Simulation summary

According to r²SCAN+rVV10, K<sub>12</sub>BiInSn<sub>4</sub>O<sub>18</sub> (Cm) has a bulk modulus of 54 GPa. According to PET-MAD-S 1.6 (machine-learned potential), RbLa<sub>2</sub>TlSe<sub>4</sub> (P-6m2) has a bulk modulus of 32 GPa. At the DFT (r2SCAN) level, Be<sub>2</sub>Si<sub>3</sub>C<sub>4</sub> (P-4m2) shows a bulk modulus of 223 GPa. According to DFT (r2SCAN), Sc2SiS (Cmcm) has a bulk modulus of 104 GPa. At the MACE-MPA-0 (machine-learned potential) level, GaAl<sub>3</sub>N<sub>3</sub>Sb (Cm) (remark: doubtful: it relaxed to a cell whose proportions differ from the given one's by over 8%) shows a bulk modulus of 44 GPa. At the SevenNet-0 (machine-learned potential) level, BaZnGa2Mg (I-4m2) shows a bulk modulus of 36 GPa. According to PBE0, Ti<sub>2</sub>AlC MAX phase has a bulk modulus of 153 GPa. Experiment gives it a bulk modulus of 144 GPa (polycrystal, ultrasonic speeds of sound). According to r²SCAN+rVV10, IrTe<sub>6</sub>Cl<sub>3</sub> (R-3c) has a bulk modulus of 25 GPa.